DFT results

Sc2CrSbO8 (space group Cmmm)
functional: r²SCAN+U
Sb 5p orbital occupancy per atom: 1.0
VBM-referenced center of mass of the occupied Sb 5p partial DOS: -4.94 eV
O 2p orbital occupancy per atom: 4.9
VBM-referenced center of mass of the occupied O 2p partial DOS: -2.73 eV

TeSe (space group P1), -0.5% uniaxial strain along [100]
functional: HSE06+D3
unit-cell parameter a: 4.414 Å
b-axis length: 4.521 Å
cell parameter along the c axis: 10.71 Å
volumetric mass density: 5.457 g/cm^3
mean nearest-neighbor separation: 2.509 Å
shortest center-to-vertex distance in the Se coordination polyhedron: 2.375 Å

AgMn(SeO$_{4}$)$_{2}$ (space group P-1)
functional: r²SCAN
hole mass along an axis tilted 11° from [1−11]: 3.2 m₀
effective mass of holes at 13° to the b-axis: 5.2 m₀
hole mass along an axis tilted 25° from [10−1]: 29 m₀

intermetallic Mn$_{2}$RuIr$_{9}$ (space group P4/mmm)
functional: r²SCAN
largest sphere-integrated spin magnetisation: 3.46 Bohr magnetons

rubidium lithium aluminum fluoride (Rb$_{2}$LiAlF$_{6}$) (space group P-3m1), (11-20) surface plane, 11.7 Å thick
functional: HSE06
surface energy σ: 0.28 J/m²

potassium zinc oxide (K$_{2}$Zn$_{3}$O$_{4}$) (space group C2/c)
functional: r²SCAN
K RMS displacement per axis at 0 K: 0.060 Å
Zn RMS displacement per axis at 0 K: 0.043 Å
O RMS displacement per axis at 0 K: 0.060 Å

YCuW2O8 (space group P2/c)
functional: r²SCAN
square root of the a-axis mean-square displacement of W at 298 K: 0.072 Å
rms vibrational amplitude of W in the b direction at 298 K: 0.083 Å
rms displacement of W along c at 298 K: 0.076 Å
square root of the a-axis mean-square displacement of O at 298 K: 0.098 Å
rms vibrational amplitude of O in the b direction at 298 K: 0.107 Å
rms displacement of O along c at 298 K: 0.097 Å

intermetallic LaPdPtZn (space group R3m)
functional: r²SCAN
wavelength at the reflectance minimum: 540 nm
reflectance R(λ$_{dip}$): 39 %

HfTiGe$_{2}$O$_{8}$ (space group P2), neutral germanium vacancy (V$_{\mathrm{Ge}}$) (site 2 of 2), calculated in a cell of 24 atoms
functional: HSE06
calculated width of the largest electronic gap close to E$_{F}$: 1.661 eV
calculated HOMO-LUMO gap: 1.279 eV
net μ$_{spin}$ per cell: 4 Bohr magnetons
maximum local spin moment: 0.808 Bohr magnetons

niobium oxide (NbO) (space group Pm-3m), +0.5% uniaxial strain parallel to [111]
functional: LDA
mean atomic volume: 12.1 Å^3/atom
measured: unstrained NbO (Pm-3m): volume = 12.44 Å³/atom (diffraction)

A15 V$_{3}$Pt (space group Pm-3n), V 2p XPS peak, reference: vanadium, in space group 229
functional: r²SCAN
core-level binding energy referenced to the Fermi level: 512.58 eV
core-level ΔE$_{b}$: 0.48 eV
initial-state shift: 0.52 eV
final-state contribution to the CLS: -0.04 eV

NaVSi2O6 (space group C2/c), (110) surface, ending in O over VO
functional: r²SCAN+U
height of occupied surface states above the valence-band maximum (VBM): 0.45 eV
scalar surface stress ½ Tr f (positive if tensile): 1.2 N/m